1. ZnMg₂CaF₈ in #65, at 300 K: r2SCAN κ_ph ∥ a 6.5 W/m·K, lattice thermal conductivity along [010] 4.8 W/m·K, lattice thermal conductivity along the c axis 7.7 W/m·K
2. Cr₂PO₄I in #14, at 600 K: r2SCAN+U κ_lat 1.4 W/m·K, lattice thermal conductivity without isotope scattering 1.5 W/m·K, κ_ph with boundary scattering for 100 nm grains 1.3 W/m·K, lattice thermal diffusivity (D_lat) 0.60 mm²/s, volumetric heat capacity at constant volume 2.40 MJ/(m³ K), heat-capacity-weighted anharmonic linewidth-to-frequency ratio in percent 4.3
3. alpha-AgGaO2 in R-3m, at 600 K: r2SCAN κ_ph ∥ a 8.9 W/m·K, lattice thermal conductivity along [010] 8.9 W/m·K, lattice thermal conductivity along the c axis 12 W/m·K
4. Al₅P₃Se₃ in #25, at 600 K: r2SCAN κ_lat 6.9 W/m·K, lattice thermal conductivity without isotope scattering 7.1 W/m·K, κ_ph with boundary scattering for 100 nm grains 4.7 W/m·K, lattice thermal diffusivity (D_lat) 3.9 mm²/s, volumetric heat capacity at constant volume 1.76 MJ/(m³ K), heat-capacity-weighted anharmonic linewidth-to-frequency ratio in percent 1.2
5. Hf₂Se₃S in #164, at 300 K: r2SCAN+rVV10 κ_ph ∥ a 10 W/m·K, lattice thermal conductivity along [010] 10 W/m·K, lattice thermal conductivity along the c axis 2.3 W/m·K
6. Mg3CdO4 in Pmmm, at 300 K: r2SCAN κ_ph ∥ a 11 W/m·K, lattice thermal conductivity along [010] 7.7 W/m·K, lattice thermal conductivity along the c axis 6.1 W/m·K
7. MnI2 in P-3m1, at 300 K: r2SCAN+U+rVV10 κ_lat 1.9 W/m·K, lattice thermal conductivity without isotope scattering 1.9 W/m·K, κ_ph with boundary scattering for 100 nm grains 1.5 W/m·K, lattice thermal diffusivity (D_lat) 1.6 mm²/s, volumetric heat capacity at constant volume 1.20 MJ/(m³ K), heat-capacity-weighted anharmonic linewidth-to-frequency ratio in percent 3.9
8. Ca₆S₅ in #12, at 600 K: r2SCAN+rVV10 κ_lat 5.5 W/m·K, lattice thermal conductivity without isotope scattering 5.6 W/m·K, κ_ph with boundary scattering for 100 nm grains 4.0 W/m·K, lattice thermal diffusivity (D_lat) 3.3 mm²/s, volumetric heat capacity at constant volume 1.64 MJ/(m³ K), heat-capacity-weighted anharmonic linewidth-to-frequency ratio in percent 1.8
9. Ba2SrCaTe4 in P2/m, at 300 K: r2SCAN+rVV10 κ_ph ∥ a 4.3 W/m·K, lattice thermal conductivity along [010] 4.6 W/m·K, lattice thermal conductivity along the c axis 4.6 W/m·K
10. scandium(III) telluride (Sc₂Te₃) in #71, at 300 K: r2SCAN+rVV10 κ_lat 5.3 W/m·K, lattice thermal conductivity without isotope scattering 5.4 W/m·K, κ_ph with boundary scattering for 100 nm grains 3.3 W/m·K, lattice thermal diffusivity (D_lat) 4.0 mm²/s, volumetric heat capacity at constant volume 1.33 MJ/(m³ K), heat-capacity-weighted anharmonic linewidth-to-frequency ratio in percent 2.0
11. rhabdophane-type yttrium phosphate, at 300 K: r2SCAN κ_ph ∥ a 3.1 W/m·K, lattice thermal conductivity along [010] 3.1 W/m·K, lattice thermal conductivity along the c axis 5.0 W/m·K [experiment: YPO4 (I41/amd): thermal conductivity = 12.02 W/(m K) (polycrystal, 98% dense, 293 K, from thermal diffusivity and specific heat)]
12. spinel CoCr2O4 in Fd-3m, at 300 K: r2SCAN+U κ_lat 54 W/m·K, lattice thermal conductivity without isotope scattering 54 W/m·K, κ_ph with boundary scattering for 100 nm grains 21 W/m·K, lattice thermal diffusivity (D_lat) 19 mm²/s, volumetric heat capacity at constant volume 2.88 MJ/(m³ K), heat-capacity-weighted anharmonic linewidth-to-frequency ratio in percent 0.44
13. SnMnSe₄ in #10, at 600 K: r2SCAN+rVV10 (remark: metallic, and in good metals electrons carry most of the heat; the lattice part leaves out scattering by electrons, so may be too high) κ_lat 4.2 W/m·K, lattice thermal conductivity without isotope scattering 4.2 W/m·K, κ_ph with boundary scattering for 100 nm grains 3.0 W/m·K, lattice thermal diffusivity (D_lat) 2.5 mm²/s, volumetric heat capacity at constant volume 1.70 MJ/(m³ K), heat-capacity-weighted anharmonic linewidth-to-frequency ratio in percent 2.5
14. Mo₃B₂ in #127, at 600 K: r2SCAN (remark: metallic, and in good metals electrons carry most of the heat; by r2SCAN, their part is 34 W/(m K) at 300 K; the lattice part leaves out scattering by electrons, so may be too high) κ_ph ∥ a 16 W/m·K, lattice thermal conductivity along [010] 16 W/m·K, lattice thermal conductivity along the c axis 21 W/m·K
15. TbCrO3 in Pnma, at 300 K: r2SCAN+U κ_lat 9.7 W/m·K, lattice thermal conductivity without isotope scattering 9.8 W/m·K, κ_ph with boundary scattering for 100 nm grains 5.1 W/m·K, lattice thermal diffusivity (D_lat) 3.4 mm²/s, volumetric heat capacity at constant volume 2.87 MJ/(m³ K), heat-capacity-weighted anharmonic linewidth-to-frequency ratio in percent 1.4
16. AuPdTeO₆ in #15, at 600 K: r2SCAN κ_lat 5.1 W/m·K, lattice thermal conductivity without isotope scattering 5.2 W/m·K, κ_ph with boundary scattering for 100 nm grains 3.8 W/m·K, lattice thermal diffusivity (D_lat) 1.7 mm²/s, volumetric heat capacity at constant volume 3.05 MJ/(m³ K), heat-capacity-weighted anharmonic linewidth-to-frequency ratio in percent 2.0